CoO6PtSn [P42nm, No. 102] was studied in r2SCAN+U, where its largest spin moment within a sphere equals 2.99 μB and its best other order less best altermagnet equals -21 meV per magnetic atom.
Within DFT (r2SCAN), AgO6RuV [C2/c, No. 15] is found to have a largest spin moment within a sphere of 1.25 μB.
Within r2SCAN+U, CoO3RbYb [Cmcm, No. 63] is found to have a largest spin moment within a sphere of 2.38 μB and a best other order less best altermagnet of -4.0 meV per magnetic atom.
Within DFT (r2SCAN), Mn2Hg5 [P4/mbm] is found to have a largest spin moment within a sphere of 4.28 μB and a best other order less best altermagnet of -36 meV per magnetic atom. Experimentally, it has an ordered moment of 4.5 μB (tetragonal, for Mn, 4.2 K).
Within DFT (r2SCAN), Ag2F8P [P-3m1, No. 164] is found to have a largest spin moment within a sphere of 0.29 μB.
Ca2LaSr8 [C2/m, No. 12] was studied in DFT (r2SCAN), where its largest spin moment within a sphere equals 1.05 μB.
Within DFT (r2SCAN), IrO5Sr2 [Pnma, No. 62] is found to have a largest spin moment within a sphere of 1.03 μB and a best other order less best altermagnet of -48 meV per magnetic atom.
Ga3Ge2La3Mn [P-62m, No. 189] was studied in DFT (r2SCAN), where its largest spin moment within a sphere equals 3.76 μB.
CrIr3V [P-1, No. 2] was studied in DFT (r2SCAN), where its largest spin moment within a sphere equals 2.35 μB.
Within r2SCAN+rVV10, CdCl6Np [C2/m, No. 12] is found to have a largest spin moment within a sphere of 2.85 μB.
Within r2SCAN+rVV10, Cs2NiS4V [C2/c, No. 15] is found to have a largest spin moment within a sphere of 0.81 μB.
Within DFT (r2SCAN), ordered Ta0.5Nb0.5Co3 [Pmm2, No. 25] is found to have a largest spin moment within a sphere of 1.68 μB.
Fe4La2Sb5 [Cm, No. 8] was studied in DFT (r2SCAN), where its largest spin moment within a sphere equals 2.88 μB.
Within r2SCAN+U, O6PuSr2Y [P21/c, No. 14] is found to have a largest spin moment within a sphere of 2.77 μB and a best other order less best altermagnet of -1.2 meV per magnetic atom.
Within r2SCAN+U+rVV10, double perovskite Cl6Cs2FeNa [Fm-3m, No. 225] is found to have a largest spin moment within a sphere of 4.09 μB. Measurements on Cl6Cs2FeNa (Fm-3m) find an ordered moment of 3.4 μB (for Fe, 1.5 K, neutron powder diffraction).
Within DFT (r2SCAN), CeGe3Ir [I4mm, No. 107] is found to have a largest spin moment within a sphere of 0.97 μB. As measured, it has an ordered moment of 0.62 μB (for Ce, 1.5 K, powder neutron diffraction).
MnNZr3 [Cmcm, No. 63] was studied in DFT (r2SCAN), where its largest spin moment within a sphere equals 3.66 μB.
Within r2SCAN+rVV10, C8H12N6NiO2S2 [P21/c, No. 14] is found to have a largest spin moment within a sphere of 1.67 μB, a mean spin splitting in the top 1 eV of filled states of 0.019 eV, a mean spin splitting in the bottom 1 eV of empty states of 0.00 eV and a best other order less best altermagnet of 0.0 meV per magnetic atom.
Within DFT (r2SCAN), BiO6RhSr [P-31c, No. 163] is found to have a largest spin moment within a sphere of 0.89 μB.
Within DFT (r2SCAN), CoRhV2 [P4/mmm, No. 123] is found to have a largest spin moment within a sphere of 1.40 μB.
Within r2SCAN+rVV10, PdTe4V [Cm, No. 8] is found to have a largest spin moment within a sphere of 1.45 μB.
CuCo5O8 [R-3m] was studied in r2SCAN+U, where its largest spin moment within a sphere equals 2.42 μB.
FeO6P2Tl2 [C2/m, No. 12] was studied in r2SCAN+U, where its largest spin moment within a sphere equals 3.50 μB.
Hf6In2Mn [P-62m, No. 189] was studied in DFT (r2SCAN), where its largest spin moment within a sphere equals 2.44 μB.